First-principles data

Q: What does r²SCAN give for alpha-calcium difluoride (at 600 K)?
A: The cutoff frequency for 50% of the phonon heat transport is 134 1/cm and the cutoff frequency for 90% of the phonon heat transport is 275 1/cm.

Q: What does r2SCAN+U give for Ni4GeVO8 (space group I-4m2)?
A: The total magnetic moment per atom is 0.00 Bohr magnetons per atom.

Task: estimate the r²SCAN result for orthorhombic CaAuIn (space group Pnma).
Answer: √⟨u²⟩ per Cartesian component for Ca at 298 K 0.111 angstrom, √⟨u²⟩ per Cartesian component for Au at 298 K 0.108 angstrom and √⟨u²⟩ per Cartesian component for In at 298 K 0.104 angstrom

Q: What does SevenNet-l3i5 (machine-learned potential) give for tetragonal W2Si (space group I4/mcm)?
A: The ΔEf is -0.17 eV per atom.

Task: estimate the r²SCAN result for orthorhombic Na3PtH4 (space group Cmcm).
Answer: Pt 5d electron count per atom (filled states) 9.1, occupied Pt 5d band centre relative to EF -4.56 eV, H 1s electron count per atom (filled states) 1.3 and occupied H 1s band centre relative to EF -5.94 eV

Q: What does r2SCAN+rVV10 give for monolayer PdSe2 on RhTe2?
A: The ideal work of separation (unrelaxed) is 0.330 J m-2, the interfacial separation d_int is 3.087 angstrom and the contact work function is 5.184 eV.

Task: estimate the PBEsol result for rhombohedral ordered GeS0.4Se0.4Te0.2 (space group R3m) (remark: doubtful: it relaxed to a cell whose proportions differ from the given one's by over 8%).
Answer: theoretical bandgap 0.23 eV

Task: estimate the r²SCAN result for orthorhombic Zr3AlN (space group Cmcm).
Answer: superconducting gap Δ 0.035 meV, London magnetic penetration depth 62 nm, coherence length in the superconducting state 1800 nm, phonon-enhanced Sommerfeld coefficient 8.5 mJ/(K² mol of formula units), electronic density of states N(EF) for both spin directions 0.53 per eV per atom and Drude plasma frequency 3.7 eV

Q: What does HSE06 give for a substitutional N impurity at the Se site in monoclinic Cs2Ac2ZrSe6 (space group C2/m) (site 4i at 0.23 0 0.31)?
A: The E(+2/+1) - E_VBM is 0.35 eV, the E_CBM - E(+2/+1) is 2.33 eV, the E(+1/−1) - E_VBM is 0.72 eV and the E_CBM - E(+1/−1) is 1.96 eV.

Task: estimate the HSE06+SOC result for CaPdTe (space group P63/mmc).
Answer: relaxation-time-normalized electrical conductivity of the undoped crystal parallel to the a axis at 300 K 0.051 ×10¹⁸ per Ω m s, relaxation-time-normalized electrical conductivity of the undoped crystal parallel to the a axis at 600 K 0.52 ×10¹⁸ per Ω m s, relaxation-time-normalized electrical conductivity of the undoped crystal parallel to the a axis at 900 K 1.6 ×10¹⁸ per Ω m s, intrinsic c-axis conductivity per unit relaxation time (σc/τ) at T = 300 K 0.0058 ×10¹⁸ per Ω m s, intrinsic c-axis conductivity per unit relaxation time (σc/τ) at T = 600 K 0.069 ×10¹⁸ per Ω m s and intrinsic c-axis conductivity per unit relaxation time (σc/τ) at T = 900 K 0.29 ×10¹⁸ per Ω m s

Q: What does r²SCAN give for tetragonal BaMg2ZnSi (space group I4mm)?
A: The principal EFG component Vzz at the Si site is 1.66 ×10²¹ V/m² and the EFG asymmetry parameter η at the Si site is 0.00.

Q: What does r²SCAN give for apatite-type Ba10(PO4)6S?
A: The slope of ω(P) for the highest-energy phonon is 6.6 cm-1/GPa, the Grüneisen parameter of the highest-frequency mode is 0.40, the minimum Grüneisen coefficient of vibrational modes with wavenumbers of at least 50 cm-1 is 0.1 and the B0 is 66 GPa.

Q: What does r²SCAN give for Cr at infinite dilution in orthorhombic LaAsS (space group Pnma) (remark: it replaces As; with a chemical potential of -0.42 eV for the replaced atom)?
A: The ΔH_sol (elemental solute reference) is 1.26 eV.

Task: estimate the r2SCAN+rVV10 result for orthorhombic SmPtGeBr7 (space group Ibam).
Answer: crystal density 4.55 g/cm^3 and signed distance to the hull of all other phases (positive above) 90 meV atom⁻¹

Task: estimate the optB88-vdW result for Ba2SrSO6 (space group Fm-3m).
Answer: directional harmonic mean hole mass ⟨1/mh*⟩⁻¹ 1.991 mₑ, Hill shear modulus 66.97 GPa, Hill-averaged Young's modulus 169.3 GPa, second-order elastic constant C11 228.5 GPa and second-order elastic constant C12 65.22 GPa

Q: What does HSE06 give for a P monovacancy in tetragonal ordered GaSb0.5P0.5 (space group I-42d)?
A: The E(+1/−1) - E_VBM is 0.54 eV, the E_CBM - E(+1/−1) is 1.06 eV, the E(−1/−2) - E_VBM is 1.56 eV, the E_CBM - E(−1/−2) is 0.04 eV, the E(−2/−3) - E_VBM is 1.60 eV and the E_CBM - E(−2/−3) is 0.00 eV.

Task: estimate the r²SCAN result for monoclinic samarium oxymolybdate.
Answer: modulus of rigidity 55.1 GPa, Young's modulus (Y) 143 GPa, transverse contraction ratio 0.30, crystal density 6.73 g/cm^3, K 117 GPa and A^U 0.38

Task: estimate the r²SCAN result for BaSrBiSbO6 (space group P-1).
Answer: elastic stiffness C44 52.8 GPa, elastic stiffness C55 50.0 GPa, elastic stiffness C66 68.5 GPa, elastic stiffness C14 -3.8 GPa, elastic stiffness C15 -0.4 GPa and elastic stiffness C16 2.9 GPa

Q: What does r2SCAN with HSE06 band edges give for Ga vacancy in Ga5As3S3 (space group Pmm2) (site 1a at 0 0 0, in the growth that favours it most)?
A: The E_form at the VBM (q = +1) is 1.90 eV, the E_form at the VBM (q = 0) is 2.81 eV, the E_form at the VBM (q = -2) is 3.54 eV and the E_form at the VBM (q = -3) is 4.70 eV.

Q: What does PBEsol, with HSE06's band energies give for orthorhombic Ba2SnSe2S2 (space group Ama2)?
A: The hole momentum relaxation time is 9 fs, the μh (best axis, full matrix elements) is 19 cm²/(V s), the magnitude of the Seebeck coefficient at a hole concentration of 10¹⁸ cm⁻³ in that model is 510 uV/K, the hole density-of-states effective mass (HSE06 bands) is 1.09 mₑ, the electron weighted mobility μw (mobility × DOS mass^(3/2)) is 12 cm²/(V s) and the μ(m*_DOS/m0)^(3/2) for holes is 16 cm²/(V s).

Task: estimate the MGGAC result for rhombohedral VTiCN (space group R-3m).
Answer: average DOS within approximately ±0.2 eV of the Fermi level 0.433 states/eV per atom

Task: estimate the PBEsol+DMFT result for tetragonal BaVNiP2 (space group I-4m2).
Answer: theoretical bandgap 0.00 eV

Task: estimate the r²SCAN result for rhombohedral Sr2RhIrZn6 (space group R-3m).
Answer: absorptive part ε2 of the interband dielectric function averaged from 800 to 2500 nm 20

Task: estimate the r²SCAN result for monoclinic Ta2SnO6 (space group C2/m) (-2.4% biaxial strain in the (001) plane, other dimensions held).
Answer: effective mass of electrons 0.93 mₑ

Q: What does PET-OMat-S+D3(BJ) (machine-learned potential) give for monoclinic WAlO4 (space group C2/m) (-1% biaxial strain in the (010) plane) (remark: doubtful)?
A: The cell volume per atom is 10.3 A^3/atom.
Measurements on unstrained WAlO4 (C2/m) find a volume of 9.78 Å³/atom (diffraction).

Q: What does RPA+ on HSE06's orbitals give for a Schottky-type pair of vacancies in rock-salt potassium bromide?
A: The formation energy at infinite separation (fully ionized defects) is 2.36 eV.

Q: What does r²SCAN give for tetragonal Zr4MoIn3 (space group P4/mmm)?
A: The Zr 4d partial density of states at the Fermi level per eV per Zr atom is 0.97, the Mo 4d partial density of states at the Fermi level per eV per Mo atom is 0.60, the In 5s partial density of states at the Fermi level per eV per In atom is 0.041 and the In 5p partial density of states at the Fermi level per eV per In atom is 0.27.

Task: estimate the r²SCAN result for orthorhombic Mg5Ag2In2 (space group Cmce).
Answer: DOS at EF 0.37 per eV per atom

Task: estimate the r²SCAN result for Pb2SnO4 (space group P42/mbc).
Answer: electron effective mass mn* (density of states) 0.34 mₑ, effective density of states in the conduction band at 300 K 5e+18 per cm³, energy separation to the next conduction band 0.11 eV, effective mass (holes) 2.0 mₑ, hole density-of-states effective mass 4.0 mₑ and valence band effective density of states Nv at 300 K 2e+20 per cm³

Task: estimate the HSEsol result for Si5C (space group P3m1) (at 6 GPa).
Answer: cell volume per atom 15.7 A^3/atom

Q: What does r²SCAN give for cubic Li2PtIn (space group F-43m)?
A: The DOS at EF is 0.34 per eV per atom.

Q: What does r2SCAN+rVV10 give for single-layer GeSe contacted by NiSi2 (110)?
A: The ideal work of separation (unrelaxed) is 0.685 J m-2, the interfacial separation d_int is 2.942 angstrom, the contact work function is 4.993 eV and the vacuum level shift on adding the 2D layer is -0.505 eV.